Calculated properties

Task: estimate the r2SCAN result for Ag2B2Se3S in #5.
Answer: V/N 18.3 A^3/atom

Q: What does r2SCAN give for Au2ThSi2 in #139?
A: The V/N is 19.1 A^3/atom.

Q: What does r²SCAN+rVV10 give for InAg2BaTe4 in #121?
A: The V/N is 32.5 A^3/atom.

Task: estimate the SevenNet-0 (machine-learned potential) result for CoRu3 in #44 (remark: doubtful: it relaxed to a cell whose proportions differ from the given one's by over 8%).
Answer: V/N 13.0 A^3/atom

Q: What does HSE06 give for rutile-type ZrO2 in P42/mnm?
A: The V/N is 12.8 A^3/atom.
Experimentally, ZrO2 (P21/c) has a volume of 11.73 Å³/atom (298 K, diffraction).

Q: What does PBEsol give for Sr2CdO3 in #12?
A: The V/N is 15.3 A^3/atom.

Task: estimate the r2SCAN result for ZnNbTi6 in #123.
Answer: V/N 16.9 A^3/atom

Task: estimate the PBEsol+D3 result for LiCuGa2Se2S2 in C2.
Answer: V/N 20.0 A^3/atom

Q: What does r2SCAN give for Al12CuMg16 in #8?
A: The V/N is 19.3 A^3/atom.

Q: What does HISS give for Al4PAs2Sb in #115?
A: The V/N is 23.5 A^3/atom.

Q: What does r2SCAN give for Ca2N in #166?
A: The V/N is 24.0 A^3/atom.
In the lab, Ca2N (R-3m) shows a volume of 24.02 Å³/atom (298 K, diffraction).

Task: estimate the optB88-vdW result for CrB-type YGe in Cmcm.
Answer: V/N 23.2 A^3/atom

Task: estimate the r2SCAN result for CdLi2K2F6 in #12.
Answer: V/N 15.1 A^3/atom

Q: What does r2SCAN give for Hf6FeAl2 in P-62m?
A: The V/N is 19.5 A^3/atom.

Q: What does r2SCAN give for Sc2LaN3 in #12?
A: The V/N is 13.5 A^3/atom.

Task: estimate the r²SCAN+D3(BJ) result for C10H8N2S in #2 (at p = 3 GPa).
Answer: V/N 8.7 A^3/atom
Experimentally, C10H8N2S (P-1) at ambient pressure has a volume of 10.49 Å³/atom (120 K, diffraction).